Simulation summary

formula, space group, system, measured, theory, result
CrMnV₃, "Cmcm, orthorhombic", -, -, DFT (r2SCAN), formation energy relative to the convex hull 12 meV atom⁻¹; cohesive energy of the solid 4.23 eV per atom; N(E_F) 0.61 per eV per atom; bare Sommerfeld coefficient 7.20 mJ/(mol K²); crystal density 6.89 g cm⁻³
Ruddlesden-Popper IrO₄Sr₂, -, -, -, DFT (r2SCAN), phonon entropy S_ph(50 K) 16.8 J/(mol K); phonon entropy S_ph(100 K) 53.9 J/(mol K); phonon entropy S_ph(200 K) 124.6 J/(mol K); phonon entropy S_ph(298 K) 178.5 J/(mol K); phonon entropy S_ph(600 K) 289.1 J/(mol K); phonon entropy S_ph(1000 K) 375.2 J/(mol K)
O₂Ru, "P4₂/mnm, tetragonal", -, "Sommerfeld coefficient 5.13 mJ/(mol K²) (from 1.1 to 10 K, from the heat capacity, on a single crystal)", PBEsol+DMFT, coefficient of the T-linear term in the electronic heat capacity 13.647 mJ/(mol K²)
Mo₃VZr₂, "R-3m, rhombohedral", -, -, DFT (r2SCAN), formation energy relative to the convex hull 0.0 meV atom⁻¹; cohesive energy of the solid 5.63 eV per atom; N(E_F) 0.71 per eV per atom; bare Sommerfeld coefficient 10.02 mJ/(mol K²); crystal density 8.11 g cm⁻³
Nb13In3, Amm2, -, -, DFT (r2SCAN), formation energy relative to the convex hull 53 meV atom⁻¹; cohesive energy of the solid 5.69 eV per atom; N(E_F) 0.91 per eV per atom; bare Sommerfeld coefficient 34.4 mJ/(mol K²); crystal density 8.62 g cm⁻³
rosiaite-type O₆PbSb₂, -, -, -, DFT (r2SCAN), molar heat capacity at constant volume at 50 K 37.8 J/(mol K); molar heat capacity at constant volume at 100 K 74.7 J/(mol K); molar heat capacity at constant volume at 200 K 133.2 J/(mol K); molar heat capacity at constant volume at 298 K 169.2 J/(mol K); molar heat capacity at constant volume at 600 K 207.0 J/(mol K); molar heat capacity at constant volume at 1000 K 217.8 J/(mol K)
NiSiTa, "R-3m, rhombohedral", "(10-11) surface plane, 6.6 Å film", -, PBEsol+DMFT, coefficient of the T-linear term in the electronic heat capacity 9.930 mJ/(mol K²)
OPuSe₂Sn, "P4/nmm, tetragonal", -, -, r2SCAN+rVV10, cohesive energy of the solid 4.87 eV per atom; N(E_F) 0.51 per eV per atom; bare Sommerfeld coefficient 6.00 mJ/(mol K²); crystal density 8.12 g cm⁻³; formation enthalpy with spin-orbit coupling -1.788 eV per atom